Cd3SeTe2 [P2, #3]
functional: HSE06 hybrid DFT
theoretical widest gap near the Fermi level: 1.368 eV
theoretical gap between filled and empty levels: 1.368 eV

Rb2SiAs2 [Ibam]
functional: MGGAC
theoretical widest gap near the Fermi level: 1.895 eV
theoretical gap between filled and empty levels: 1.895 eV

Ge3HfO8 [P2/m, #10], neutral O-site vacancy (site 2 of 4), cell size N_atoms = 48
functional: HSE06 hybrid DFT
theoretical widest gap near the Fermi level: 2.018 eV
theoretical gap between filled and empty levels: 2.018 eV

LiAgCl2 [P-4m2], S substituting for Cl, 1 in 16
functional: DFT (PBEsol)
theoretical widest gap near the Fermi level: 1.872 eV
theoretical gap between filled and empty levels: 0.325 eV

O4Sn3 [P2_1/c, #14], Sb on the Sn site (3-fold site), 1 out of 12
functional: HSE06 hybrid DFT
theoretical widest gap near the Fermi level: 1.442 eV
theoretical gap between filled and empty levels: 0.000 eV
observed: O4Sn3 (P21/c): band gap 2.61 eV (nanostructure, diffuse reflectance)

CuS7SiY3 [P6_3, #173], Te on the S site (site 1 of 3), 1 out of 28
functional: DD-r2SCANH
theoretical widest gap near the Fermi level: 2.998 eV
theoretical gap between filled and empty levels: 2.998 eV

Ba4Bi2O [P21/m], neutral Ba vacancy (site 3 of 3), 28-atom cell
functional: r2SCAN+D3(BJ)
remark: doubtful: the moment doesn't fit the electron count, so bands are partly filled on this k-mesh
theoretical widest gap near the Fermi level: 0.911 eV
theoretical gap between filled and empty levels: 0.000 eV

Cr2K2O8Sr [R-3m, #166], neutral Cr-site vacancy, cell size N_atoms = 26
functional: DSH
remark: doubtful: the cell's symmetry or starting geometry may have kept it from a lower structure
theoretical widest gap near the Fermi level: 4.452 eV
theoretical gap between filled and empty levels: 4.452 eV
net spin moment of the cell: 6 μB
largest spin moment on one atom: 1.659 μB

Ba5Co5O14 [P-3m1, #164], La on the Ba site (6-fold site), 1 out of 5
functional: r2SCAN meta-GGA
theoretical widest gap near the Fermi level: 0.205 eV

chalcopyrite CuAlS2 [I-42d], Cr substituting for Al, 1 in 10
functional: HSE06 hybrid DFT
theoretical widest gap near the Fermi level: 1.630 eV
theoretical gap between filled and empty levels: 1.037 eV
net spin moment of the cell: 3 μB
largest spin moment on one atom: 3.127 μB
observed: undoped CuAlS2 (chalcopyrite, I-42d): band gap 3.49 eV

CaGa2O4 [Fd-3m, #227], Cd on the Ca site, 1 out of 4
functional: HSE06 hybrid DFT
theoretical widest gap near the Fermi level: 4.171 eV
theoretical gap between filled and empty levels: 4.171 eV

GeO8Sn3 [Cm, #8], neutral Sn-site vacancy (site 2 of 3), cell size N_atoms = 36
functional: r2SCANh
remark: doubtful
theoretical widest gap near the Fermi level: 1.034 eV

BK2NaP2 [C2/m, #12]
functional: HSE06 hybrid DFT
theoretical widest gap near the Fermi level: 2.404 eV
theoretical gap between filled and empty levels: 2.404 eV

Pt3Rb2S4 [Fmmm, #69], neutral native S interstitial, cell size N_atoms = 36
functional: HSE06 hybrid DFT
theoretical widest gap near the Fermi level: 2.313 eV
theoretical gap between filled and empty levels: 2.313 eV

Co2Ge2NbV [Pm, #6], Ni on the Co site (site 1 of 8), 1 out of 16
functional: HSE06 hybrid DFT
theoretical widest gap near the Fermi level: 1.383 eV
theoretical gap between filled and empty levels: 0.000 eV

NiBiF5 [C2/c], O substituting for F (site 1 of 3), 1 in 20
functional: r2SCAN meta-GGA
remark: not the ground state
theoretical widest gap near the Fermi level: 1.633 eV
theoretical gap between filled and empty levels: 0.504 eV